Computed values

vdW-DF-cx predicts that MgAl2H8 (magnesium aluminum hydride) (P1) has a net spin moment of 0.0 μB per atom.
r2SCAN+rVV10 predicts that ordered NiSi0.5Ge0.5 (010) (Pmc21) (film thickness 11.3 Å) has a density of states within about 0.2 eV of the Fermi energy of 0.460 states/eV per atom.
PET-OMAD-S (machine-learned potential) predicts that Al4AsP3 (P-43m) has a bulk modulus B of 78 GPa.
DFT-PBEsol gives Cd substituting for In in α′-Ag3In (Pm-3m) (1 in 8) a unit-cell parameter a of 4.134 Å, an average nearest-neighbor distance at the 12-coordinate dopant site of 2.918 Å and a relative variation of the volume per atom of -0.181 %.
DFT (r2SCAN) predicts that ferroelectric LiNbO3 (R3c) has a theoretical bandgap energy of 4.0 eV. In experiments on it, the band gap is 4.0 eV (approximate value).
DFT (r2SCAN) gives Eu2Ru3IrAs4 (C222) a modulus of elasticity in shear of 41 GPa and an elastic modulus (E) of 105 GPa.
DFT-PBEsol predicts that ordered Al0.5In0.5N (R-3m) has a ρ of 6.762 g/cm³, an average nearest-neighbour interatomic distance of 2.139 Å, a unit-cell parameter a of 3.076 Å, a lattice parameter c of 15.27 Å and a mean distance between the aluminum site and the 6 closest atoms of 2.090 Å.
r2SCAN+rVV10 predicts that F2 Mg2 O1 (P-3m1) has a theoretical difference between the minimum direct gap and the fundamental band gap of the freestanding monolayer of 0.00 eV, an IP of the freestanding monolayer of 8.20 eV, a vacuum-level shift from one side of a freestanding layer to the other of 0.00 eV, a theoretical band gap increase from bulk to freestanding monolayer of 0.38 eV and a total magnetic moment per area of an isolated single layer of 0 μB per nm².
r2SCAN+D4 gives Al1 C2 Li1 N4 (Pbcn) a volume per atom of 10 A^3/atom.
PET-OMat-S (machine-learned potential) gives NaAs3 (R-3m) a formation energy of 0.3 eV per atom.
r2SCAN+rVV10 predicts that PtIrTe3 (platinum iridium telluride) (R-3m) has a ρ of 10.77 g/cm³, a formation energy with respect to competing phases of 50 meV atom⁻¹, a cohesion energy of 4.57 eV per atom and a DOS at E_F of 0.53 per eV per atom.
DFT (r2SCAN) predicts that La2CuPaO6 (P63/mmc) has a net spin moment of 0.0 μB per atom.
DFT-PBEsol predicts that TaRuN (tantalum ruthenium nitride) (P4/nmm) has a density of states within about 0.2 eV of the Fermi energy of 0.691 states/eV per atom, a G_Hill of 170.3 GPa, a Hill-averaged Young's modulus of 433.9 GPa, a C11 of 562.3 GPa, a C12 of 271.6 GPa and a C13 of 192.8 GPa.
r2SCAN+D4 gives AlNbCl8 (Cmcm) a ρ of 2.43 g/cm³ and a formation energy with respect to competing phases of 15 meV atom⁻¹.
DFT (r2SCAN) gives LiF (P42/mnm) a volume per atom of 10 A^3/atom. In experiments on LiF (Fm-3m), the volume is 8.17 Å³/atom (diffraction).
DFT (r2SCAN) predicts that wurtzite BeO (P63mc) has a ρ of 3.03 g/cm³, a formation energy with respect to competing phases of -2964 meV atom⁻¹ and a cohesion energy of 6.30 eV per atom. Measurements on it find a density of 3.025 g/cm³ (given as specific gravity) and a cohesive energy of 1183.1 kJ/mol (298 K, standard enthalpy of atomisation).
r2SCAN+rVV10 gives KTa3Te3 (potassium tantalum telluride) (P21/m) a formation energy of -0.5 eV per atom.
r2SCAN+D4 gives HfNbO4 (hafnium niobium oxide) (P-1) a net spin moment of 0.0 μB per atom.
WC gives body-centered cubic Mo ([001], [110] shear strain component = +4.5%) (remark: doubtful) a total energy per atom referenced to zero strain of 11.30 meV atom⁻¹.
SevenNet-l3i5 (machine-learned potential) gives the (010) facet of CrWB2 (chromium tungsten boride) (Amm2) (film thickness 4.5 Å) a surface energy σ of 3.5 J/m^2.
PET-OMAD-S (machine-learned potential) predicts that TaVN (tantalum vanadium nitride) (P4/nmm) has a volume per atom of 11 A^3/atom.
hybrid DFT (HSE06) predicts that AgHgSI (Pmma) has a theoretical E_g^dir of 2.44 eV.
DFT (r2SCAN) gives YRe3B2 (yttrium rhenium boride) (P6/mmm) a theoretical bandgap energy of 0.0 eV.
r2SCAN+rVV10 gives the Ba-Ag-Bi compound BaAgBi (P63/mmc) a volume per atom of 33 A^3/atom. In experiments on it, the volume is 32.17 Å³/atom (293 K, diffraction).
DFT (r2SCAN) gives BaMn2Sb2 (barium manganese antimonide) (I4/mmm) a modulus of elasticity in shear of 21 GPa and an elastic modulus (E) of 53 GPa.
DFT (r2SCAN) predicts that TaV2 Laves phase (Fd-3m) has a formation energy of -0.1 eV per atom.
DFT (r2SCAN) predicts that AgPbMgF7 (silver lead magnesium fluoride) (Pnma) has an ε_inf of 2.82, a frequency of the lowest-lying optic mode at the zone centre of 21 cm⁻¹, a max. Gamma-point phonon frequency (incl. LO/TO splitting) of 585 cm⁻¹ and a reciprocal effective permittivity for polarons (1/ε∞ − 1/ε0) of 0.206.
hybrid DFT (HSE06) gives K6MoO3(SO4)F4 (P3m1) a theoretical bandgap energy of 5.0 eV.
DFT (r2SCAN) gives RuIrSi2 (P21) a ρ of 10.93 g/cm³, a formation energy with respect to competing phases of 111 meV atom⁻¹, a cohesion energy of 6.27 eV per atom and a DOS at E_F of 0.55 per eV per atom.
DFT-PBEsol gives NbGa2 (P6/mmm) a C13 of 95.22 GPa, a C33 of 288.4 GPa, a C44 of 91.31 GPa and a polycrystalline Poisson's ratio ν (Hill average) of 0.375.
PBEsol+DMFT at 600 K with U = 4.1 eV predicts that TiV2I6 (P-3m1) (u: 4.1, double counting: following, kelvin: 600) has a smaller of the magnetic-ion shares of the valence and conduction band edge states in DMFT, taken as 0 when no gap exists or a wide band sets it of 91 %.
DFT (r2SCAN) gives the Au-Pd compound Au5Pd (R32) a volume per atom of 17 A^3/atom.